Calculated properties

When triclinic AuSe6Br2 (P-1) is calculated with HSE06 hybrid DFT, the calculated minimum vertical gap between the valence and conduction bands is 1.03 eV and the calculated Eg (with SOC) is 0.86 eV.
We ran HSE06 hybrid DFT on clinopyroxene MgGeO3 and found that its calculated minimum vertical gap between the valence and conduction bands is 4.73 eV and its calculated Eg (with SOC) is 4.59 eV. As measured, MgGeO3 (Pbca) has an optical gap of 5.68 eV (polycrystal, 295 K, diffuse reflectance).
When triclinic TlInP2Se6 (P-1) is calculated with DFT (PBE) (remark: it relaxed far from the starting structure), the calculated minimum vertical gap between the valence and conduction bands is 1.59 eV.
When monoclinic KPb2Cl5 (P2_1/c) is calculated with vdW-DF3-opt2 (remark: it relaxed far from the starting structure), the calculated minimum vertical gap between the valence and conduction bands is 3.68 eV. Measurements on KPb2Cl5 (P21/c) find a band gap of 4.79 eV (monoclinic).
When Na2InCrS4 (P2/m) is calculated with HSE06 hybrid DFT, the calculated minimum vertical gap between the valence and conduction bands is 2.72 eV.
We ran HSE06 hybrid DFT on tetragonal PmOI (P4/nmm) (remark: 4f levels left out) and found that its calculated minimum vertical gap between the valence and conduction bands is 4.72 eV, its calculated Eg (with SOC) is 4.28 eV and its calculated direct band gap with SOC is 4.39 eV.
When orthorhombic Sr3As4 (Fdd2) is calculated with r2SCAN+rVV10, the calculated minimum vertical gap between the valence and conduction bands is 1.07 eV.
We ran r2SCAN+U on MgFeSiO4 (Pnma) and found that its calculated minimum vertical gap between the valence and conduction bands is 3.33 eV.
When monoclinic Tl2BiScS4 (P2/m) is calculated with HSE06 hybrid DFT, the calculated minimum vertical gap between the valence and conduction bands is 1.68 eV, the calculated Eg (with SOC) is 0.69 eV and the calculated direct band gap with SOC is 1.16 eV.
We ran r2SCAN+U on rhombohedral KNa2PuCl6 (R3) and found that its calculated minimum vertical gap between the valence and conduction bands is 2.05 eV and its calculated Eg (with SOC) is 1.90 eV.
When monoclinic MnAlPa2O8 (C2/m) is calculated with HSE06 hybrid DFT, the calculated minimum vertical gap between the valence and conduction bands is 3.47 eV and the calculated Eg (with SOC) is 3.28 eV.
When NaBaLaH6 (P3) is calculated with r2SCAN meta-GGA, the calculated minimum vertical gap between the valence and conduction bands is 3.50 eV.
We ran HSE06 hybrid DFT on monoclinic Rb2Zn3Sn2S8 (C2) and found that its calculated minimum vertical gap between the valence and conduction bands is 2.58 eV and its calculated Eg (with SOC) is 2.55 eV.
When Cs3Cd2MnBr9 (P-3m1) is calculated with r2SCAN+U+rVV10, the calculated minimum vertical gap between the valence and conduction bands is 1.82 eV.
We ran GW (G0W0 from r2SCAN) on triclinic KCa2(HPO4)(H2PO4)3·2H2O (P1) and found that its calculated minimum vertical gap between the valence and conduction bands is 9.03 eV, its QP weight at the VBM is 0.81 and its spectral weight of the quasiparticle peak at the CBM is 0.88.
When PdSBr2 (P-1) is calculated with r2SCAN+rVV10, the calculated minimum vertical gap between the valence and conduction bands is 1.43 eV.